Computed values

When Ca4In3 (R-3) is calculated with DFT (r2SCAN), the average net Bader charge per Ca atom is 1.27 e and the average net Bader charge per In atom is -1.69 e.
When La2GdO3 (P-3m1) is calculated with Boltzmann equation in r²SCAN, the fraction of the phonon thermal conductivity carried by interband tunneling at 300 K (r2SCAN BTE) is 0.48 % and the mean ratio of phonon line width to phonon frequency at 300 K (DFT-BTE, r2SCAN) is 0.36 %.
When wurtzite ZnSe (P63mc) (at T = 300 K) is calculated with DFT (r2SCAN), the lattice thermal conductivity κL in the a direction is 17 W/(m·K), the κL along b is 17 W/(m·K) and the c-axis phonon thermal conductivity kph is 18 W/(m·K). As measured, ZnSe (F-43m) has a thermal conductivity of 19 W/(m K) (300 K) and a thermal conductivity of 0.19 W/(cm K) (298 K).
When ZrPdSi (P-62m) is calculated with PBEsol+DMFT, the largest local d moment surviving at long times in the paramagnet is 0.000 μ_B, the max. instantaneous d moment is 0.792 μ_B and the quasiparticle mass enhancement is 1.009.